DFT results

Task: estimate the DFT-r2SCAN result for an oxygen self-interstitial in a-SrTiO3 (site-averaged, E_F − E_VBM = 0, O2 molecules as the reservoir) (remark: the same calculation in HSE06 failed its lab check; a learned potential made the glass).
Answer: formation energy in charge state +1 -0.22 eV, formation energy in charge state 0 0.30 eV, formation energy in charge state -1 1.80 eV and formation energy in charge state -2 2.67 eV

Task: estimate the r2SCAN+rVV10 result for Cm2Cl3 in C2/m, No. 12.
Answer: m_h* (∥ b) 3.7 m₀, effective mass of holes at 5° to the a-axis 3.8 m₀ and m_h* (5° from c*) 22 m₀

Task: estimate the r2SCAN+rVV10 result for NpCsBr4 in Cmcm, No. 63.
Answer: magnetic moment 0.00 μB/atom

Task: estimate the HSE12 result for BiYLa2Te2 in Imm2, No. 44 (+2.4% [001] uniaxial strain).
Answer: density of electronic states g(E) within roughly 0.2 eV on either side of the Fermi level 0.407 states/eV per atom, ΔE vs. the undeformed cell 3.222 meV per atom and σ (uniaxial, tension positive) 1.304 GPa

Task: estimate the Boltzmann equation in r2SCAN+rVV10 result for ZnMgTe2 in P-4m2, No. 115.
Answer: off-diagonal fraction κ_OD/κ_L at 300 K (BTE, r2SCAN) 0.38 %, lattice thermal conductivity anisotropy ratio κ_max/κ_min at 300 K (BTE, r2SCAN) 1.17, minimum over directions of the lattice thermal conductivity (LTC) at 300 K using r²SCAN with a dispersion correction 10.6 W/(m K), average phonon broadening relative to mode frequency at 300 K from the BTE with the r2SCAN functional 0.93 % and average lattice thermal conductivity at 300 K from the Boltzmann transport equation with r2SCAN 11.81 W/(m K)

Q: What does DFT-r2SCAN give for Al3PAsSb in Cm, No. 8 (under +6.75% shear between [010] and [001])?
A: The lowest Γ-point phonon frequency excluding acoustic modes (imaginary reported as negative) is 54.78 cm^-1.

Task: estimate the DFT-HSE06 result for rock-salt lead monoselenide in Fm-3m, No. 225.
Answer: a 6.168 Å
Experimentally, PbSe (Fm-3m) has a = 6.124 Å.

Q: What does DD-RSH-CAM give for WLi3O3H3 in R3, No. 146?
A: The computed energy band gap is 6.06 eV.